Simulation summary

crystal & symmetry & case & method & volume [Å³ per atom] & lab value \\
\hline
K2NaInSb2 & Cmce & - & r²SCAN+rVV10 & 33.3 & - \\
Ga12Sn5SiO30 & Amm2 & - & r²SCANh & 11.6 & - \\
PrPt3B & P4mm & - & r²SCAN & 16.6 & volume 16.15 Å³/atom (diffraction) \\
LiInS2 & Pna21 & - & r²SCAN+rVV10 & 22.5 & volume 22.43 Å³/atom (diffraction) \\
Ti4CrMoNi2 & P4/mmm & - & SevenNet-l3i5 (machine-learned potential) & 14.2 & - \\
InRh2Te3 & P-3m1 & - & r²SCAN & 23.9 & - \\
PdAgCuS4 & Imma & at 3 GPa & PET-MAD-S 1.6 (machine-learned potential) & 18.0 & - \\
CsErZnTe3 & Cmcm & - & r²SCAN0 & 36.3 & volume 35.01 Å³/atom (153 K, diffraction) \\
Cd2SnGeP4 & I-4 & - & r²SCANh & 23.8 & - \\
Co2Si (dicobalt silicide) & Pnma & - & r²SCAN & 10.4 & volume 10.89 Å³/atom (diffraction) \\
kawazulite (Bi2Te2Se) & - & - & PET-MAD-S 1.6+D3(BJ) (machine-learned potential) & 32.6 & - \\
SiSSe & C2/m & - & PET-OMat-S+D3(BJ) (machine-learned potential) & 25.5 & - \\
Ca2Pd4GaSi3 & P-4m2 & - & r²SCAN & 17.7 & - \\
elemental bismuth-IV & - & -0.75% biaxial strain in the (010) plane & PBEsol & 30.6 & unstrained Bi (R-3m): volume 35.38 Å³/atom (diffraction) \\
C12H16N2O4 & P-1 & - & r²SCAN+rVV10 & 8.5 & - \\
CsMgH3 & R-3m & - & r²SCAN & 16.6 & - \\
Ni16CdGe15 & Pm & - & r²SCAN & 13.4 & - \\
Bi2Si3O9 & P63/m & - & r²SCAN & 13.8 & - \\
Ca4Zr4O11 & Amm2 & - & PBEsol & 13.8 & - \\
Ni2MnGa & Fm-3m & - & PBEsol & 11.6 & - \\
Pb4Ge2S3Se3 & C2/m & - & MACE-MPA-0 (machine-learned potential) & 26.6 & - \\
GaAs5Se6Te3 & P3m1 & -3% biaxial strain in the (0001) plane & r²SCAN+D3(BJ) & 23.5 & - \\
low-temperature monoclinic bismuth(III) phosphate & - & - & r²SCAN & 12.4 & BiPO4 (P21/m): volume 13.44 Å³/atom (diffraction) \\
Mg2La3AlO8 & Amm2 & - & MACE-MPA-0 (machine-learned potential) & 13.3 & - \\